First-principles data

Formula; Symmetry; System; experiment; Functional; Remark; Result
monoclinic In5Rh4Li; C2/m; -; -; r²SCAN+rVV10; -; ΔHf -0.51 eV atom⁻¹
monoclinic ErCl3; C2/m; at 300 K; -; r²SCAN+rVV10; -; "median phonon group velocity (heat-carrying modes, κ_max direction) 1.3 km s⁻¹; median heat-carrier lifetime in the most thermally conductive direction 8.0 ps"
4H-SiC; P6_3mc; defect pair of fluorine at the carbon position and the silicon vacancy; -; HSE06; -; "(1−/2−) level relative to the valence band maximum 2.71 eV; (1−/2−) level's depth below the conduction band minimum 0.43 eV; (2−/3−) level relative to the valence band maximum 2.84 eV; (2−/3−) level's depth below the conduction band minimum 0.30 eV"
HfScTi2P2; P4mm; -; -; GAM; -; "mean density of states in a window of roughly ±0.4 eV centred on EF 0.563 states/eV per atom; alloy formation enthalpy from the P4/nmm parent compounds ScTiP and HfTiP 1.985 meV/atom"
orthorhombic MgSb; Pnma; -; -; r²SCAN+rVV10; -; "unscreened plasma energy of the conduction electrons 5.52 eV; minimum unscreened plasma energy over polarizations 0.86 eV; lowest plasmon energy 13.45 eV; αs (opaque sample) 53 %; width of the hyperbolic frequency range 1.82 eV"
rhombohedral CdNiLa2O6; R-3; R-3 order with 50% unlike pairs; -; r²SCAN; -; computed bandgap energy 1.52 eV
monoclinic W10O29; P2/m; -; volume = 13.67 Å³/atom (diffraction); PBE0; -; cell volume per atom 13.7 Å³ per atom
tetragonal Eu2CaAsBr3; P4/mmm; -; -; r²SCAN+rVV10; -; "interband contribution to ε2 at 0.5 eV 6.1; interband contribution to ε2 at 0.75 eV 3.8; interband contribution to ε2 at 1 eV 2.3; interband contribution to ε2 at 1.25 eV 1.6; interband contribution to ε2 at 1.5 eV 1.3; interband contribution to ε2 at 2 eV 2.3"
KGa(SO4)2; C2/m; -; -; r²SCAN; -; "largest phonon frequency in the Brillouin zone 1300 cm⁻¹; maximum longitudinal phonon frequency at the Gamma point 1299 cm⁻¹; average phonon frequency ⟨ω⟩ 494 cm⁻¹; Debye temperature from the mean phonon frequency 948 K; widest gap in the phonon density of states 299 cm⁻¹; zero-point vibrational energy 91.9 meV/atom"
α-B; R-3m; -; "B (beta-rhombohedral, R-3m): electronic permittivity = 8.4 (polycrystal, short-wavelength side of the 21 um absorption band); B (phase not stated): refractive index = 3.4"; r²SCAN; -; "optical permittivity ε_opt 9.02; ionic dielectric constant ε_ion 0.16; refractive index 3.00; birefringence magnitude 0.428; reflectance R (hν < Eg) 0.250; electronic part of the polarisability (αel) 1.26 Å³ per formula unit"
tetragonal SnInHf6; P4/mmm; -; -; r²SCAN; -; "nearest-neighbour spacing d(Hf–Hf) 3.12 Å; nearest-neighbour Hf–In distance 3.12 Å; nearest-neighbour Hf–Sn distance 3.12 Å"
orthorhombic AmB2H8; Fdd2; -; -; r²SCAN; -; "density of states effective mass for electrons 0.35 m₀; CB effective density of states at room temperature 5.3e+18 cm⁻³; ΔE to next CB (same spin) 0.56 eV; E_CBM(opposite spin) − E_CBM 0.64 eV; hole eff. mass 4.4 m₀; DOS effective mass m*_DOS (holes) 2.5 m₀"
monoclinic NaVS2O8; C2/m; -; -; r²SCAN+U; -; "electric field gradient Vzz at Na -0.97 ×10²¹ V/m²; ηQ(Na) 0.63; modulus of the sodium nuclear quadrupole coupling e²Qq/h 2.43 MHz; maximum sodium nuclear quadrupole resonance (NQR) frequency 1.29 MHz; electric field gradient Vzz at V 7.40 ×10²¹ V/m²; ηQ(V) 0.91"
monoclinic In2Te3; Cc; gap: G0W0, wavelength: 589, thickness: 500; -; r²SCAN+rVV10 with independent particles and G0W0's gap, at long wavelengths; -; "independent-particle refractive index in the long-wavelength limit 2.96; Δn(ω→0) in the IPA 0.045"
rhombohedral CuRh; R-3m; -; -; MS2; -; "mean density of states in a window of roughly ±0.2 eV centred on EF 1.210 states/eV per atom; mean carrier speed at the Fermi energy 3.818 10⁵ m/s"
MgYScPd2; I-4m2; -; -; SevenNet-0 (machine-learned potential); -; lowest Γ-point phonon frequency excluding acoustic modes (imaginary reported as negative) 54.58 cm⁻¹
Al(111) on Zr-ended SrZrO3(101) (orthorhombic perovskite structure); -; -; -; r²SCAN+rVV10 with HSE06 band edges; -; electron barrier height 1.37 eV
triclinic Pt3P4; P-1; -; -; r²SCAN+rVV10; -; ΔHf -0.64 eV atom⁻¹
trigonal Zn2KRb3F9; P-3m1; -; -; HSE06; -; "magnitude of the largest Zn magnetic moment within atomic spheres 0.14 μ_B; magnitude of the largest F magnetic moment within atomic spheres 0.10 μ_B"
monoclinic HgCu2GeSeS3; Cm; samarium at the mercury position, in the growth that favours it most; -; r²SCAN with HSE06 band edges; -; defect formation energy at mid-gap 1.22 eV
rhombohedral CaSrNCl; R-3m; -; -; PBEsol; -; "lowest Γ-point phonon frequency excluding acoustic modes (imaginary reported as negative) 53.28 cm⁻¹; one-third of the trace of the high-frequency dielectric tensor 4.814; long-wavelength index of refraction (isotropic average) 2.194"
rhombohedral RhAuO2; R-3m; +5.4% shear strain between [1-100] and [0001]; -; HSE06; doubtful: two programs disagree under PBEsol; "minimum first-shell distance around Au 2.059 Å; maximum first-shell bond length around gold 2.059 Å"
Pd2AgCuIn; R3m; -; -; r²SCAN+D3(BJ); -; mean density of states in a window of roughly ±0.4 eV centred on EF 0.456 states/eV per atom
rhombohedral Pb4SiGe3; R3m; -; -; LDA; -; cell volume per atom 29.1 Å³ per atom
orthorhombic YLa2SbO7; Imma; -; -; r²SCAN; -; "hull distance 0.0 meV/atom; cohesive energy 6.32 eV atom⁻¹; mass per unit volume 6.19 g cm⁻³; SOC-corrected formation energy -3.193 eV atom⁻¹"
tetragonal Au5Sc3; P4/mmm; -; -; r²SCAN; -; "elastic shear modulus 47 GPa; modulus of elasticity in tension 125 GPa"
Ti3Mn2Ru; P4/mmm; -; -; r²SCAN; -; "unscreened plasma energy of the conduction electrons 4.43 eV; minimum unscreened plasma energy over polarizations 3.48 eV; lowest plasmon energy 10.59 eV; αs (opaque sample) 43 %; visible light transmittance of a 10 nm film 21 %; width of the hyperbolic frequency range 0.00 eV"
SrBa2As2; P-3m1; -; -; PBEsol; -; "elastic modulus C33 47.31 GPa; elastic modulus C44 18.88 GPa; ν (Hill average) 0.324; polycrystalline longitudinal sound velocity 3.274 km s⁻¹; transverse sound velocity vt of the polycrystalline aggregate 1.671 km s⁻¹; elastic Debye temperature θD 170.5 K"
Rb2S2; P-62m; -; -; r²SCAN; signs depend on the cell's orientation; second-order non-linear optical coefficient d11 0.25 pm/V
trigonal InLaTeO6; P312; electron transport; -; HSE06 + spin-orbit coupling; -; "peak τ-scaled power factor σS²/τ at room temperature 2.8 ×10¹⁰ W/(m K² s); peak τ-scaled power factor σS²/τ at 600 K 7.6 ×10¹⁰ W/(m K² s); peak τ-scaled power factor σS²/τ at 900 K 13 ×10¹⁰ W/(m K² s)"
tetragonal AuLi3O3; P4_2/mnm; -; -; r²SCAN; -; "vibrational Helmholtz free energy at 50 K 72 meV/atom; vibrational Helmholtz free energy at 100 K 71 meV/atom; vibrational Helmholtz free energy at 200 K 63 meV/atom; vibrational Helmholtz free energy at 298 K 48 meV/atom; vibrational Helmholtz free energy at 600 K -31 meV/atom; vibrational Helmholtz free energy at 1000 K -191 meV/atom"
monoclinic Zn8Ag2AuCu3; Pm; at 10 GPa; -; WC; doubtful: the cell's symmetry or starting geometry may have kept it from a lower structure; mean density of states in a window of roughly ±0.4 eV centred on EF 0.220 states/eV per atom